{"formula": "C5H7NO5S", "sg": "P2_1/c, monoclinic", "xc": "HSE", "theoretical bandgap [eV]": 6.10}
{"formula": "Ca(AsF6)F", "sg": "P-1, triclinic", "xc": "HSE", "theoretical bandgap [eV]": 7.39}
{"formula": "TiScO3", "sg": "Pm-3m, cubic", "xc": "r²SCAN", "theoretical bandgap [eV]": 0.00}
{"formula": "Mn4GaC2As", "sg": "P-6m2, hexagonal", "case": "pressurized to 1.5 GPa", "xc": "PBEsol+DMFT", "theoretical bandgap [eV]": 0.00}
{"formula": "AcSnF7", "sg": "P2_1, monoclinic", "xc": "r²SCAN", "theoretical bandgap [eV]": 6.20}
{"formula": "FeIrPtGa", "sg": "F-43m", "xc": "HSE", "theoretical bandgap [eV]": 0.00}
{"formula": "Co2NpBr8", "sg": "C2/m, monoclinic", "xc": "HSE", "theoretical bandgap [eV]": 1.90}
{"formula": "PbY2I2", "sg": "R-3m, rhombohedral", "xc": "HSE", "theoretical bandgap [eV]": 0.39}
{"formula": "Cd2HgS2Te", "sg": "Cm, monoclinic", "xc": "HSE", "theoretical bandgap [eV]": 0.92}
{"formula": "chromium metaphosphate", "sg": "C2/c, monoclinic", "xc": "r2SCAN+U", "theoretical bandgap [eV]": 3.76}
{"formula": "AlB2As3", "sg": "I-4m2, tetragonal", "case": "pressurized to 2.5 GPa", "xc": "LDA+SOC", "theoretical bandgap [eV]": 0.40}
{"formula": "Rb2AuCuSe2", "sg": "C2/m", "case": "-1% uniaxial strain along [100]", "xc": "HSE", "theoretical bandgap [eV]": 2.34}
{"formula": "orthorhombic tantalum(V) nitride", "case": "[001] axis strained uniaxially by -3%", "xc": "HSE12s", "theoretical bandgap [eV]": 2.31}
{"formula": "NiPt2Pd", "sg": "P4/mmm, tetragonal", "xc": "r2SCAN-L", "theoretical bandgap [eV]": 0.00}
{"formula": "CdSnF6", "sg": "Fm-3m", "xc": "PBEsol+D3(BJ)-ATM", "theoretical bandgap [eV]": 3.72}
{"formula": "MnAlW2O8", "sg": "Pc, monoclinic", "xc": "HSE", "theoretical bandgap [eV]": 1.46}
{"formula": "MnFe2Si", "sg": "Fm-3m", "xc": "WC", "theoretical bandgap [eV]": 0.00}
{"formula": "zirconium titanate", "sg": "Cmcm, orthorhombic", "experiment": "ZrTiO4 (alloy, Pbcn): band gap = 3.65 eV (diffuse reflectance at room temperature)", "xc": "HSE", "theoretical bandgap [eV]": 4.92}
{"formula": "rock-salt SrO", "sg": "Fm-3m", "experiment": "band gap = 5.8 eV", "xc": "r2SCAN0", "theoretical bandgap [eV]": 5.85}
{"formula": "RuPd3Ir2Si3", "sg": "Ima2, orthorhombic", "xc": "HSE12s+SOC", "theoretical bandgap [eV]": 0.00}
{"formula": "HgSbI", "sg": "C2/m", "xc": "HSE", "theoretical bandgap [eV]": 1.31}
{"formula": "YbCuSb2", "case": "(100) film, roughly 13 Å in thickness, outermost Yb sites occupied by Y", "xc": "HSE", "theoretical bandgap [eV]": 0.00}
{"formula": "Ba2InBiO6", "sg": "P4/mmm, tetragonal", "case": "P4/mmm configuration, 33% heteroatomic pairs", "xc": "DFT-LDA", "theoretical bandgap [eV]": 0.00}
{"formula": "Pd5HgSb", "sg": "P4/mmm, tetragonal", "xc": "r²SCAN", "theoretical bandgap [eV]": 0.00}
{"formula": "AlB2P3", "sg": "P3m1, trigonal", "case": "pressurized to 10 GPa", "xc": "r²SCAN", "theoretical bandgap [eV]": 0.00}
{"formula": "Ca7Mg16GeF48", "sg": "P1", "xc": "r2SCAN0", "theoretical bandgap [eV]": 7.54}
{"formula": "C14H19BF2O3", "sg": "P-1", "xc": "HSE", "theoretical bandgap [eV]": 4.47}
{"formula": "C6H7NS3", "sg": "P2_1/m, monoclinic", "xc": "SG4", "theoretical bandgap [eV]": 1.48}
{"formula": "RbInAsH", "sg": "P6_3mc, hexagonal", "xc": "vdW-DF3-opt1", "theoretical bandgap [eV]": 0.66}
{"formula": "NaAuSe2 (010)", "sg": "P2_1/c, monoclinic", "case": "4.2 Å thick film", "xc": "HISS", "theoretical bandgap [eV]": 2.44}
{"formula": "Tl3Pb2PaS6", "sg": "C2/m, monoclinic", "xc": "HSE", "theoretical bandgap [eV]": 2.45}
{"formula": "CaTi2O5", "sg": "P1", "xc": "HSE", "theoretical bandgap [eV]": 3.32}